Computed values

* Pd2K4S3O3 (Cm, #8): AM05 (remark: doubtful) electron effective mass m* 1.49 m0
* AlB2-type manganese diboride: PET-OMATPES (a learned potential that was trained on r2SCAN), at its own relaxed structure and not DFT's formation energy per atom -0.3 eV/atom; vs observed: formation enthalpy = -63.4 kJ/mol (at 298 K, by high-temperature solution calorimetry)
* SnMgAsP (Cc, #9), evaluated at temperature T = 600 K: r2SCAN+rVV10 median mean free path of heat-carrying phonons 89 nm, median velocity of the phonons responsible for heat conduction 2.4 km/s, median relaxation time of heat-carrying phonons 35 ps
* NaNiSO4F (C2/c, #15): HSE06 ε∞ 2.55, n 1.60, linear birefringence 0.040, sub-bandgap reflectance 0.053, electronic polarisability 7.36 Å³ per formula unit
* Ru6ZrHf5 (Cmmm, #65): r2SCAN formation energy per atom -0.8 eV/atom
* FeTi2Si2 (C2/m, #12): r2SCAN elastic stiffness constant C11 274 GPa, elastic stiffness constant C12 122 GPa, elastic stiffness constant C13 43.4 GPa, elastic stiffness constant C22 252 GPa, elastic stiffness constant C23 93.8 GPa, elastic stiffness constant C33 302 GPa
* SrCoGe3 (I4mm): r2SCAN ρ × λ (worst axis) 23.7 ×10⁻¹⁶ Ω m²
* AuPt4Ca5 (P4/mmm, #123): r2SCAN total DOS at the Fermi energy calculated with SOC 0.21 per eV per atom